Calculated properties

Crystal	Space group	Case	Theory	Result	experiment
CsLa2Te3	P-3m1	-	DFT (PBEsol)	phonon-limited resistivity at 300 K along the best direction 53.81 μΩ cm; ratio of the highest to the lowest resistivity by direction 15.78; resistivity at 300 K of a square wire 8 nm wide 78.3 μΩ cm	-
Ti₇F₂₇	R-3, No. 148	-	r²SCAN+U	density 3.14 g/cm³; energy above competing phases -2 meV/atom	-
MnCr2S4	C2/m	-	r2SCAN meta-GGA	density 3.91 g/cm³; energy above competing phases 30 meV/atom; cohesive energy 4.22 eV/atom	-
arsenic trifluoride	Pna2₁, No. 33	-	HSE06 hybrid DFT	computed least direct gap 6.87 eV	-
K₃Fe₃Te₂O₁₂	R-3c, No. 167	-	a learned potential, on a structure that the potential relaxed and DFT didn't	volume by a learned potential, on a structure that it relaxed and DFT didn't 14.78 Å³ per atom; formation energy by a learned potential, on a structure that it relaxed and DFT didn't -1.539 eV per atom; energy above rivals by a learned potential, on a structure that it relaxed and DFT didn't 92 meV per atom	-
Pb₂NH	R-3m, No. 166	-	DFT (PBEsol)	volume 16.8 Å³/atom	-
Ba3BPO3	P63/mmc	+1% biaxial strain in the (0001) plane	r2SCAN meta-GGA	static permittivity 15.4	-
α-germanium telluride	R3m, No. 160	at 2 GPa	SCAN	volume 25.3 Å³/atom	GeTe (Fm-3m) at ambient pressure: volume = 26.81 Å³/atom (diffraction)